Computed values

[HSE06+D3] monoclinic Br4LiY in P2/m, no. 10, uniaxially strained by +2% along [010]: computed smallest direct gap = 4.367 eV, energy relative to the unstrained cell = 1.391 meV/atom, uniaxial stress, positive in tension = 0.737 GPa
[DFT (PBEsol)] trigonal ordered Cd0.25Mg0.75S0.625Te0.375 in P3m1, no. 156, +0.5% equibiaxial strain in (0001): computed smallest direct gap = 0.537 eV
[HSEsol] GaAl3N4 in Amm2, -1% biaxial strain in the (001) plane: computed smallest direct gap = 4.441 eV; vs measured: Al0.75Ga0.25N (alloy, wurtzite, P63mc): band gap 5.25 eV (film, 300 K, deep-UV photoluminescence)
[WC] rhombohedral BiLu2O6Sb in R3, no. 146, +1% (0001) biaxial strain, out-of-plane dimension fixed: computed smallest direct gap = 3.154 eV
[HISS] cubic HfMg6O8 in Fm-3m, no. 225: computed smallest direct gap = 7.520 eV, hole mass (harmonic mean over directions) = 1.808 m_e, shear modulus (Hill average) = 102.3 GPa, Young's modulus (Hill average) = 247.8 GPa, elastic constant C11 = 239.0 GPa, elastic constant C12 = 95.03 GPa
[HSE06 hybrid DFT] trigonal ordered Sc0.5In0.5N in P3m1, no. 156, (11-20) surface, thickness t = 8.9 Å: computed smallest direct gap = 1.970 eV
[r2SCAN meta-GGA] rhombohedral Ga4P4SZn in R3m, no. 160: computed smallest direct gap = 1.909 eV
[HSE06 hybrid DFT] Bi2Ge2S7 in C2/m: computed smallest direct gap = 1.397 eV, median energy of the optical transitions = 4.266 eV
[DD-r2SCANH] RbNaO in R-3m: computed smallest direct gap = 2.949 eV
[SCAN] rhombohedral InS2Y in R-3m, no. 166, in the YInSe2 lattice: computed smallest direct gap = 2.497 eV
[HSE12] rhombohedral ordered Si0.5Ge0.375Sn0.125 in R3m, no. 160: computed smallest direct gap = 0.649 eV
[rev-vdW-DF2] 2H beta-gallium monoselenide, uniaxially strained by -0.5% along [0001]: computed smallest direct gap = 0.668 eV; vs measured: unstrained GaSe (P63/mmc): smallest direct gap 1.97 eV (powder, diffuse reflectance)
[r2SCAN meta-GGA] rhombohedral KLaSe2 in R-3m, no. 166, in the KSmSe2 lattice: computed smallest direct gap = 2.846 eV
[TASK] MgSbSe2I in C2/m: computed smallest direct gap = 2.043 eV
[SCAN] orthorhombic Ba2O6ScTa in Amm2, no. 38: computed smallest direct gap = 1.968 eV; vs measured: Ba2O6ScTa (Fm-3m): band gap 4.66 eV (powder, diffuse reflectance)
[r2SCANh] rhombohedral ordered Mg0.5Zn0.5Se in R-3m, no. 166: computed smallest direct gap = 1.762 eV